{"formula": "LiS2Sc", "sg": "I41/amd", "xc": "B1WC", "calculated minimum vertical band gap [eV]": 2.246}
{"formula": "F3In3SSe2", "sg": "R32", "xc": "HSE06", "calculated minimum vertical band gap [eV]": 2.229}
{"formula": "scandium tantalate (ScTaO4)", "sg": "C2/c", "xc": "GW (G0W0@HSE06)", "calculated minimum vertical band gap [eV]": 6.157}
{"formula": "sulvanite Cu3NbTe4", "xc": "LDA", "calculated minimum vertical band gap [eV]": 1.381}
{"formula": "Ga2SeTe", "sg": "P63mc", "case": "+0.8% biaxial strain in the (0001) plane", "xc": "HSE06@PBE", "calculated minimum vertical band gap [eV]": 0.886, "experiment": "GaTe0.5Se0.5 (alloy, monoclinic, C2/m): band gap 1.8 eV (nanostructure, photoluminescence)"}
{"formula": "Cd3MgO8Pb2", "sg": "R-3m", "case": "on the lattice of MgCd3Sn2O8", "xc": "HISS", "calculated minimum vertical band gap [eV]": 1.885}
{"formula": "BiSe4Tl5", "sg": "C2/m", "xc": "HSE06", "calculated minimum vertical band gap [eV]": 0.868}
{"formula": "orthorhombic tungsten(VI) oxide", "sg": "Pbcn", "xc": "HSE06", "calculated minimum vertical band gap [eV]": 2.802, "experiment": "WO3 (P21/c): smallest direct gap 3.5 eV (direct optical gap, photoelectrochemical)"}
{"formula": "Ta3NbO10", "sg": "P1", "case": "-3% uniaxial strain along [100]", "xc": "mTASK", "calculated minimum vertical band gap [eV]": 4.163}
{"formula": "F4LiMgTl", "sg": "I4mm", "xc": "B3PW91", "calculated minimum vertical band gap [eV]": 5.252}
{"formula": "InGa2P3", "sg": "P3m1", "case": "-1.6% biaxial strain in the (0001) plane", "xc": "LDA", "calculated minimum vertical band gap [eV]": 1.014}
{"formula": "B2Ge2H12N2", "sg": "P21/c", "xc": "BEEF-vdW", "calculated minimum vertical band gap [eV]": 4.365}
{"formula": "Rb2CaPbBr6", "sg": "Fm-3m", "case": "on the lattice of Cs2CaPbBr6", "xc": "B3LYP", "calculated minimum vertical band gap [eV]": 4.983}
{"formula": "GaInP2", "sg": "P3m1", "case": "-1.5% biaxial strain in the (0001) plane", "xc": "PBEsol", "calculated minimum vertical band gap [eV]": 0.745, "experiment": "unstrained Ga0.5In0.5P (alloy, F-43m): band gap 1.9 eV (298 K, direct, random alloy (disordered Ga/In))"}
{"formula": "KRb3Pd2H4", "sg": "Amm2", "case": "-2.4% uniaxial strain along [010]", "xc": "DD-RSH-CAM", "calculated minimum vertical band gap [eV]": 2.628}
{"formula": "Rb2SnCl4I2", "sg": "I4/mmm", "xc": "DD-r²SCANH", "calculated minimum vertical band gap [eV]": 3.569, "median of the optical transition energies [eV]": 10.37}
{"formula": "HfN2Zn", "sg": "I-42d", "xc": "PBE0", "calculated minimum vertical band gap [eV]": 4.531}
{"formula": "Pb4SnS3Se2", "sg": "Imm2", "xc": "PBEsol", "remark": "doubtful: the gap is so narrow that the bands may be crossed or inverted", "calculated minimum vertical band gap [eV]": 0.026}
{"formula": "BaPtO3", "sg": "Cmcm", "xc": "B3LYP", "calculated minimum vertical band gap [eV]": 2.723}
{"formula": "YZrNO2", "sg": "I212121", "xc": "DSH", "calculated minimum vertical band gap [eV]": 4.525}
{"formula": "C10H8N2O2", "sg": "P21/c", "xc": "HSE06+D3(BJ)", "calculated minimum vertical band gap [eV]": 4.026}
{"formula": "ScC3O6H3", "sg": "R3m", "xc": "HSE06", "calculated minimum vertical band gap [eV]": 5.380}
{"formula": "Cd3MgSe6Zn2", "sg": "P3m1", "xc": "DSH", "calculated minimum vertical band gap [eV]": 2.260}
{"formula": "chalcopyrite copper indium diselenide", "sg": "I-42d", "case": "at 4 GPa", "xc": "HSE06", "calculated minimum vertical band gap [eV]": 0.896, "experiment": "CuInSe2 (I-42d) at ambient pressure: band gap 1.03 eV"}
{"formula": "ordered chalcopyrite zinc tin phosphide", "case": "+2% biaxial strain in the (110) plane", "xc": "PBE0", "calculated minimum vertical band gap [eV]": 1.991, "experiment": "unstrained ZnSnP2 (chalcopyrite, I-42d): band gap 1.45 eV"}
{"formula": "GaIn2N3", "sg": "P-3m1", "xc": "PBEsol", "calculated minimum vertical band gap [eV]": 0.631}
{"formula": "chalcopyrite ZnGeP2", "sg": "I-42d", "case": "-1.5% biaxial strain in the (110) plane", "xc": "revM06", "calculated minimum vertical band gap [eV]": 3.105, "experiment": "unstrained ZnGeP2 (chalcopyrite, I-42d): smallest direct gap 2.37 eV (298 K)"}
{"formula": "AuSH", "sg": "P-1", "xc": "SCAN", "calculated minimum vertical band gap [eV]": 1.621}
{"formula": "BiNbRu", "sg": "F-43m", "xc": "HSE06", "calculated minimum vertical band gap [eV]": 2.232}
{"formula": "Rb2CaSe2O8", "sg": "R-3m", "case": "-2.25% biaxial strain in the (0001) plane", "xc": "HSE06", "calculated minimum vertical band gap [eV]": 6.072, "directionally averaged hole effective mass (harmonic mean) [m₀]": 4.719, "energy relative to the unstrained structure [meV per atom]": 5.160, "mean in-plane stress σ_∥ (positive = tensile) [GPa]": -2.162}
{"formula": "MgO4Zn3", "sg": "P3m1", "case": "+1.5% uniaxial strain along [0001]", "xc": "PBE0", "calculated minimum vertical band gap [eV]": 3.584, "experiment": "Mg0.25Zn0.75O (alloy, wurtzite, P63mc): band gap 3.8 eV (film, 300 K, optical absorption)"}
{"formula": "zirconium germanate (ZrGeO4)", "sg": "I41/amd", "case": "+0.5% biaxial strain in the (001) plane", "xc": "HSE06", "calculated minimum vertical band gap [eV]": 6.301}